Computed values

Q: What does DFT (r2SCAN) give for SrTa2O6 in C2/m, no. 12?
A: The calculated Eg^dir is 4.70 eV and the bandgap calculated with spin–orbit coupling (SOC) is 4.69 eV.
In the lab, SrTa2O6 (orthorhombic, Pnma) shows a band gap of 4.4 eV.

Q: What does hybrid DFT (HSE06) give for TaO2F in Imma, no. 74?
A: The calculated Eg^dir is 4.09 eV, the bandgap calculated with spin–orbit coupling (SOC) is 3.97 eV and the calculated minimum direct band gap with spin-orbit coupling is 3.97 eV.
Experimentally, TaO2F (Pm-3m) has an optical gap of 4.1 eV (powder, diffuse reflectance). Experimentally, TaO2F (perovskite-type with empty A site, Pm-3m) has a band gap of 4.1 eV (powder, diffuse reflectance).

Q: What does hybrid DFT (HSE06) give for Na2Rh2GeO6 in C2/m, no. 12?
A: The calculated Eg^dir is 3.89 eV and the bandgap calculated with spin–orbit coupling (SOC) is 3.78 eV.

Q: What does hybrid DFT (HSE06) give for BeIn2S4 in I-42m, no. 121?
A: The calculated Eg^dir is 2.75 eV and the bandgap calculated with spin–orbit coupling (SOC) is 2.74 eV.

Task: estimate the hybrid DFT (HSE06) result for RbLiBaF4 in Cmcm, no. 63.
Answer: calculated Eg^dir 8.83 eV and bandgap calculated with spin–orbit coupling (SOC) 8.83 eV

Q: What does hybrid DFT (HSE06) give for Ba2TiSe2S2 in I4/mmm, no. 139?
A: The calculated Eg^dir is 0.47 eV, the bandgap calculated with spin–orbit coupling (SOC) is 0.38 eV and the calculated minimum direct band gap with spin-orbit coupling is 0.38 eV.

Task: estimate the hybrid DFT (HSE06) result for Ca3Th2ZrP6 in C2/m, no. 12.
Answer: calculated Eg^dir 1.08 eV, bandgap calculated with spin–orbit coupling (SOC) 0.39 eV and calculated minimum direct band gap with spin-orbit coupling 0.97 eV

Q: What does hybrid DFT (HSE06) give for MgTiPd2Sb2 in I-42d, no. 122?
A: The calculated Eg^dir is 0.67 eV, the bandgap calculated with spin–orbit coupling (SOC) is 0.64 eV and the calculated minimum direct band gap with spin-orbit coupling is 0.67 eV.

Task: estimate the hybrid DFT (HSE06) result for NaTl2InCl6 in I4/m, no. 87.
Answer: calculated Eg^dir 4.85 eV, bandgap calculated with spin–orbit coupling (SOC) 4.48 eV and calculated minimum direct band gap with spin-orbit coupling 4.85 eV

Task: estimate the hybrid DFT (HSE06) result for Na2BaNpBr8 in P2/m.
Answer: calculated Eg^dir 2.09 eV

Q: What does DFT (r2SCAN) give for Rb2CaHgF6 in Fm-3m, no. 225?
A: The calculated Eg^dir is 4.32 eV and the bandgap calculated with spin–orbit coupling (SOC) is 3.84 eV.

Q: What does PBE0 give for LiLa2TaO6 in P21/c?
A: The calculated Eg^dir is 6.42 eV, the mass density is 7.20 g cm⁻³ and the energy above the lowest-energy combination of other phases is 9 meV atom⁻¹.